Simulation summary

* H3B3O6 in Pnma: r2SCAN+rVV10 mean atomic volume 9.3 Å3/atom; vs observed: volume = 10.17 Å³/atom (diffraction)
* alpha-Ta₂C, +0.8% (11-20) biaxial strain: r2SCAN+SOC mean atomic volume 13.9 Å3/atom; vs observed: unstrained Ta2C (P-3m1): volume = 13.77 Å³/atom (293 K, diffraction)
* CaO6Cl2 in C2/c: r2SCAN+rVV10 mean atomic volume 13.7 Å3/atom
* Fe₄PdNi₇ in Cmmm: EAM (force field) mean atomic volume 11.5 Å3/atom
* PtCu3 in R-3m: r2SCAN mean atomic volume 12.7 Å3/atom
* Ag4Sn in R-3m: BEEF-vdW mean atomic volume 20.4 Å3/atom
* MoNF in Pmma: r2SCAN mean atomic volume 11.5 Å3/atom
* Fr₈AmO₆ in R-3: r2SCAN+rVV10 mean atomic volume 29.8 Å3/atom